The element holmium has an ionization potential of 581 kJ/mol.

In the gas phase, erbium has an ionization potential of 589 kJ/mol as a free atom.